First-principles data

beryllium in P6₃/mmc, no. 194, under 10 GPa pressure by MACE-MPA-0 (machine-learned potential) (remark: without LO-TO splitting) -> highest phonon wavenumber at q = 0 (without LO–TO splitting) 769 1/cm
gallium arsenide, [110]–[001] shear strain: +1.5% by PBEsol (remark: without LO-TO splitting) -> highest phonon wavenumber at q = 0 (without LO–TO splitting) 270 1/cm; vs experiment: unstrained GaAs (F-43m): highest zone-centre phonon = 269 cm⁻¹ (far-infrared ellipsometry)
calcium azide in C2/c, no. 15 by r2SCAN (remark: without LO-TO splitting) -> highest phonon wavenumber at q = 0 (without LO–TO splitting) 2281 1/cm
cubic magnesium stannide, +2% isotropic strain within the (001) plane by PET-OMat-S (machine-learned potential) (remark: without LO-TO splitting) -> highest phonon wavenumber at q = 0 (without LO–TO splitting) 212 1/cm; vs experiment: unstrained Mg2Sn (antifluorite, Fm-3m): highest zone-centre phonon = 221 cm⁻¹ (ceramic, 300 K, Raman spectroscopy)
NiB in Cmcm, +3% biaxial strain in the (001) plane by PET-MAD-S 1.6 (machine-learned potential) (remark: without LO-TO splitting) -> highest phonon wavenumber at q = 0 (without LO–TO splitting) 733 1/cm
B1 lithium bromide, under 10 GPa pressure by PBE (remark: without LO-TO splitting) -> highest phonon wavenumber at q = 0 (without LO–TO splitting) 287 1/cm; vs experiment: LiBr (Fm-3m): highest zone-centre phonon = 170 cm⁻¹ (film, far-infrared transmission)
cubic SrF2 in Fm-3m, at 10 GPa by PBEsol (remark: without LO-TO splitting) -> highest phonon wavenumber at q = 0 (without LO–TO splitting) 338 1/cm; vs experiment: SrF2 (fluorite, Fm-3m) at ambient pressure: highest zone-centre phonon = 383 cm⁻¹ (300 K)
NaCl-type tin arsenide, under 3 GPa pressure by WC (remark: without LO-TO splitting) -> highest phonon wavenumber at q = 0 (without LO–TO splitting) 112 1/cm
TaSiC₂ in R3m, no. 160 by PET-OMat-S (machine-learned potential) (remark: without LO-TO splitting) -> highest phonon wavenumber at q = 0 (without LO–TO splitting) 722 1/cm
3R-copper aluminum oxide, +0.5% isotropic strain within the (0001) plane by rigid-ion Morse (force field) (remark: without LO-TO splitting) -> highest phonon wavenumber at q = 0 (without LO–TO splitting) 939 1/cm; vs experiment: unstrained CuAlO2 (rhombohedral delafossite, R-3m): highest zone-centre phonon = 767.2 cm⁻¹ (Raman spectroscopy)
PbSnS2 in P21/m by r²SCAN+rVV10 (remark: without LO-TO splitting) -> highest phonon wavenumber at q = 0 (without LO–TO splitting) 279 1/cm
SnGeTe₂ in R3m, no. 160 by r²SCAN+rVV10 (remark: without LO-TO splitting) -> highest phonon wavenumber at q = 0 (without LO–TO splitting) 160 1/cm
B2 LuAu in Pm-3m, +3% biaxial strain in the (001) plane, other dimensions held by PBEsol (remark: without LO-TO splitting) -> highest phonon wavenumber at q = 0 (without LO–TO splitting) 73 1/cm
Rb₃BrI₂ in P3̄m1, no. 164 by MACE-MPA-0 (machine-learned potential) (remark: without LO-TO splitting) -> highest phonon wavenumber at q = 0 (without LO–TO splitting) 100 1/cm
CsBiRe₂O₉ in P1̄, no. 2 by r2SCAN (remark: without LO-TO splitting) -> highest phonon wavenumber at q = 0 (without LO–TO splitting) 1005 1/cm
InGaBAs₃ in Imm2, no. 44 by PET-OMat-S (machine-learned potential) (remark: without LO-TO splitting) -> highest phonon wavenumber at q = 0 (without LO–TO splitting) 542 1/cm